| Crystal | Space group | System | Method | Remark | Result | measured |
|---|---|---|---|---|---|---|
| stannite CCdTS | - | (110) slab, CdSnS2-terminated, with Cu2S2 beneath, from the bulk band edges | DFT (r2SCAN) | - | surface electron affinity χ 4.93 eV | - |
| hexagonal molybdenum dinitride | P63/mmc | - | DFT (r2SCAN) | - | Mo 4d orbital occupancy per atom 4.3; Mo 4d-band center vs. VBM (occupied states) -3.53 eV; N 2p orbital occupancy per atom 3.5; N 2p-band center vs. VBM (occupied states) -5.64 eV | - |
| Janus SnSeS | P3m1 | interstitial Se | r²SCAN+rVV10 with HSE06 band edges | further charges may be stable | number of unpaired electrons in the +4 charge state 0.00; number of unpaired electrons in the +3 charge state 1; number of unpaired electrons in the +2 charge state 0.00; number of unpaired electrons in the 0 charge state 0.00 | - |
| orthorhombic barium silicide | Pnma | +3.6% biaxial strain in the (100) plane, other dimensions held | hybrid DFT (HSE06) | - | computed bandgap 1.43 eV | unstrained BaSi2 (Pnma): band gap = 1.24 eV (diffuse reflectance) |
| monoclinic ZrO2 | P21/c | F on O's site, site 4e at 0.43 0.17 0.66 | DD-RSH-CAM | further charges may be stable | donor level (+1/0) above Ev 5.82 eV; donor level (+1/0) below Ec 0.46 eV | - |
| β-zinc(II) oxalate | - | - | DFT (r2SCAN) | - | electron DOS effective mass 6.7 m0; CB effective density of states at 300 K 4.3e+20 cm^-3; energy difference between the first and second conduction bands 0.00 eV; hole effective mass 1.5 m0; mdh* 5.7 m0; effective valence band density of states (300 K) 3.4e+20 cm^-3 | - |
| Ga2S3 | I41md | at 600 K | r²SCAN+rVV10 | - | lattice contribution to the thermal conductivity 2.4 W m-1 K-1; κ_lat without phonon-isotope scattering 2.4 W m-1 K-1; lattice thermal conductivity of a polycrystal with 100 nm grains 1.5 W m-1 K-1; lattice contribution to the thermal diffusivity 1.4 mm²/s; volumetric heat capacity at constant volume 1.68 MJ/(m³ K); heat-capacity-weighted anharmonic linewidth (% of frequency) 3.7 | - |
| Na3Ba2US6 | C2/m | - | r²SCAN+rVV10 shifted to the HSE06 gap | - | static refractive index n(0) 2.13; high-frequency relative permittivity 4.52; real refractive index (589 nm) 2.23; birefringence Δn at long wavelengths 0.065; Δn at 589 nm 0.073; νd 13 | - |
| film of P213 PtAl (100) on R-3c Ga2O3 (10-11) | - | - | r²SCAN+rVV10 with HSE06 band edges | this method failed a lab check: a barrier's change between two metals on one substrate | n-SBH 0.49 eV; p-SBH 4.15 eV | - |
| rhombohedral Au2GeBi | R-3m | - | DFT (r2SCAN) | - | shortest Au–Ge distance 2.66 angstrom; shortest Au–Bi distance 2.97 angstrom | - |
| MnFeGe | P-3m1 | - | DFT (r2SCAN) | - | elastic shear modulus 56.1 GPa; Young modulus 141 GPa; transverse contraction ratio 0.25; density ρ 7.74 g/cm³; bulk modulus −V(∂P/∂V) 86.5 GPa; universal elastic anisotropy index 0.70 | - |
| tetragonal CsBa2SnS4Cl | I4/mcm | - | r²SCAN+rVV10 | - | bulk elastic modulus 35 GPa | - |
| orthorhombic molybdic oxide | Pnma | - | DFT (r2SCAN) | - | hole effective mass along the b axis 2.2 m0; mh* (∥ c) 2.5 m0; hole effective mass along [100] 3.7 m0 | - |
| orthorhombic MgMnS2 | Pmn21 | - | HSE06, on the structure from r²SCAN+rVV10 | - | high-frequency relative permittivity 4.22 | - |
| rhombohedral Bi2CrRhO6 | R3 | - | r²SCAN+U | - | net magnetic moment μ 0.30 μB/atom | - |
| Zn2Sn2SbAs3 | C2 | at 300 K | r²SCAN+rVV10 | - | 3rd-order/2nd-order force ratio in percent for thermal displacements with classical statistics 18; percentage contribution of four-phonon processes to the scattering of heat-carrying phonons 11; percentage contribution of tunneling to thermal conductivity 1 | - |
| Cu3Au-type Ni3Mn | - | - | LAK | - | net magnetic moment μ 1.44 μB/atom | saturation moment per atom = 1.015 μB (ordered, annealed 3 weeks at 470 C, extrapolated to infinite field and 0 K, specific magnetization) |
| BaPa4O10 | I4/mmm | - | DFT (r2SCAN) | - | avg. Bader charge (Ba) 1.54 e; avg. Bader charge (Pa) 2.85 e; avg. Bader charge (O) -1.29 e | - |
| Hf0.49Al0.29Zr0.22OxNy glass (N/(N+O) = 0.45) | - | - | DFT (r2SCAN) | a learned potential made the glass | εs 21.921 | - |
| tetragonal Cd2ZnS2Te | I-4m2 | - | DFT (r2SCAN) | without LO-TO splitting | highest-frequency Γ mode without LO–TO splitting 280 cm-1 | - |
| PrBiO2Cl2 | P4mm | - | DFT (r2SCAN) | 4f levels left out | energy above the hull (EAH) 0.0 meV atom⁻¹; density ρ 6.63 g/cm³; SOC-corrected formation energy -2.329 eV atom⁻¹ | - |
| triclinic C18H20CuN6O8 | P-1 | - | r²SCAN+rVV10 | - | energy above the hull (EAH) 205 meV atom⁻¹; crystal binding energy relative to isolated atoms 4.91 eV atom⁻¹; density ρ 1.84 g/cm³ | - |
| cubic La21Mn8C12Sb7 | Fm-3m | - | DFT (r2SCAN) | - | net magnetic moment μ 0.00 μB/atom | - |
| orthorhombic Ti3Mn4Si4 | Immm | - | DFT (r2SCAN) | - | stiffness coefficient c44 93.2 GPa; stiffness coefficient c55 101 GPa; stiffness coefficient c66 113 GPa | - |
| zinc orthosilicate-III | - | Si_i, in the growth that favours it most | r²SCAN with HSE06 band edges | further charges may be stable | defect formation energy at the valence band maximum (q = +2) -1.16 eV; defect formation energy at the valence band maximum (q = 0) 6.23 eV | - |
| Ni3Al in contact with ZnO (0001) | - | - | r²SCAN with HSE06 band edges | this method failed its lab check | n-SBH -0.82 eV; p-SBH 3.32 eV | - |
| monoclinic Sr2ZrF8 | C2/m | - | r²SCAN shifted to the HSE06 gap | - | refractive index at 589 nm normal to the ab plane 1.55; b-axis refractive index at 589 nm 1.55; refractive index na at 589 nm 1.56 | - |
| ZnAl2O4 | Imma | - | DFT-PBEsol | - | softest optical mode frequency at q = 0 (negative if unstable) 113.0 cm-1; direction-averaged lattice contribution to the thermal conductivity at 300 K 16.14 W m-1 K-1; average lattice thermal conductivity of the isotopically pure crystal at 300 K 16.54 W m-1 K-1 | ZnAl2O4 (Fd-3m): thermal conductivity = 27.3 W/(m K) (ceramic, 97.0% dense, xenon flash) |
| LaAuPdGe2 | I-4m2 | - | r²SCAN-L | - | average DOS within approximately ±0.2 eV of the Fermi level 0.380 states/eV per atom | - |
| tetragonal SrYIn2 | P4/mmm | - | DFT (r2SCAN) | - | ρλ along the worst axis 20.1 ×10⁻¹⁶ Ω m² | - |
| monoclinic Ac2NiSnO6 | P21/c | - | r²SCAN+U | - | Ni 3d orbital occupancy per atom 8.2; Ni 3d-band center vs. VBM (occupied states) -2.66 eV; Ac 6d orbital occupancy per atom 1.1; Ac 6d-band center vs. VBM (occupied states) -2.84 eV; Ac 5f orbital occupancy per atom 0.4; Ac 5f-band center vs. VBM (occupied states) -2.55 eV | - |
| monoclinic Sr2CaAl2P4 | C2/m | at 600 K | DFT (r2SCAN) | - | frequency at 50% cumulative lattice thermal conductivity 66 cm-1; frequency at 90% cumulative lattice thermal conductivity 210 cm-1 | - |